Compound, Symmetry, Functional, Bulk modulus [GPa], expt.
Al₃Ti₅, #65, r2SCAN, 108, -
InAgSr, #189, r2SCAN, 43, -
Ru₂CaGeSi, #107, r2SCAN, 119, -
La4PtNi3, Pmm2, PBEsol, 70, -
Au₃Mg₂Y, #164, r2SCAN, 85, -
SnZnAg, #216, PET-OMAD-S (machine-learned potential), 72, -
Cs2CuCl4, Pnma, r²SCAN+rVV10, 17, bulk modulus = 15 GPa
Ag₄ZrSc, #123, r2SCAN, 110, -
Ca₃SbBO₃, #194, r²SCAN+rVV10, 69, -
Rh₆WSc, #123, r2SCAN, 251, -
RuGe₂, #140, r2SCAN, 168, -
AlAg₃La₂, #8, r2SCAN, 63, -
rocksalt SrSe, -, BEEF-vdW, 39, "bulk modulus = 45 GPa (powder, high-pressure X-ray diffraction)"
BeFe₂CeB₅, #44, r2SCAN, 190, -
Sc2ZrRh, P4/mmm, r2SCAN, 96, -
In₆ScSe₂S₆, #225, r2SCAN, 59, -